| Formula | Space group | System | Method | Result | measured |
|---|---|---|---|---|---|
| Ag3VSe4 | P-43m | - | PBE | formation energy from the elements -0.35 eV/atom | - |
| Rb₂P₃ | Fmmm | carriers: holes, per-atom: 0.1 | PBEsol | logarithmically averaged phonon frequency ωln for hole doping of 0.1 per atom 25.0 meV | - |
| Heusler LuPd2In | Fm-3m | - | PBEsol with the coupling to phonons | Sommerfeld coefficient 6.29 mJ/(mol K²) | - |
| CoNi₃Ag₄Cu₈ | P3m1 | - | LDA | total magnetic moment per atom 0.17 μ_B/atom | - |
| Tl₂Ac₂SnTe₅ | Cm | - | r²SCAN, of the electrons alone, at long wavelengths | birefringence magnitude 0.091; refr. index 3.132 | - |
| Sr₂Pd₆Tl | C2/m | - | r²SCAN | E_hull (compound itself excluded from the hull) 66 meV atom⁻¹; density of states at the Fermi energy 0.31 per eV per atom | - |
| NiCoPd | P3m1 | (11-20) surface, 3.9 Å film | PBE | E_vac − EF 4.56 eV | - |
| RhZr₂N₂ | I4/mmm | - | r²SCAN | ρ 8.25 g/cc; cohesive energy (E_coh) 6.92 eV/atom; density of states at the Fermi energy 0.276 per eV per atom | - |
| Mg2Ge | I4/mcm | - | PBEsol | (ρλ)_c 7.074 10⁻¹⁶ Ω m² | - |
| B2 MgLa | - | - | r²SCAN | ρ(300 K) 61.1 micro-ohm cm | - |
| hexagonal diamond Si | - | - | modified Tersoff (force field) | cell volume per atom 20.0 Å³ per atom | Si (Fd-3m): volume = 20.02 Å³/atom (diffraction) |
| BaSrSeS | R3m | - | a calculation of effective masses (r²SCAN on HSE06's structure, without spin-orbit coupling) | average hole effective mass 0.98 m_0; conduction-band density of states effective mass 1.05 m_0; electron effective mass in the lightest direction 0.43 m_0; m*e along the heaviest axis 0.44 m_0; splitting between the lowest and next conduction bands at the conduction band minimum 3.08 eV; m*_DOS,h 1.80 m_0 | - |